| compound | symmetry | system | experiment | method | remark | volume [Å³/atom] |
|---|---|---|---|---|---|---|
| NiScAlS4 | Pnma | no spin | - | r2SCAN+rVV10 | - | 19.1 |
| InGa5Sb6 | R3 | -2% biaxial strain in the (0001) plane | - | PET-OMAD-S (machine-learned potential) | - | 28.6 |
| ordered NaIn0.5Ga0.5Te2 | I-42m | - | - | r2SCAN | - | 36.2 |
| Sr2AgZn3 | Imm2 | - | - | r2SCAN | - | 25.5 |
| Pt5Cu7 | Cm | +1.5% biaxial strain in the (001) plane | - | r2SCAN | - | 13.3 |
| Co2FeS4 | Fd-3m | - | - | r2SCAN | - | 15.4 |
| ordered Cd0.25Zn0.75Te0.75Se0.25 | Pmm2 | - | - | r2SCAN | - | 28.5 |
| GaAl6As5Sb2 | R3m | - | - | PBEsol | - | 24.5 |
| CeAc2NiO6 | C2/m | - | - | r2SCAN+U | - | 14.8 |
| L10 CoPt | P4/mmm | - | volume 13.34 Å³/atom (diffraction) | r2SCAN | - | 13.3 |
| BeNaAgSiSe4 | I-4 | - | - | MACE-MPA-0+D3(BJ) (machine-learned potential) | doubtful: it relaxed to a cell whose proportions differ from the given one's by over 8% | 21.8 |
| FeVMoO7 | P-1 | - | volume 14.30 Å³/atom (153 K, diffraction) | r2SCAN+U | - | 14.4 |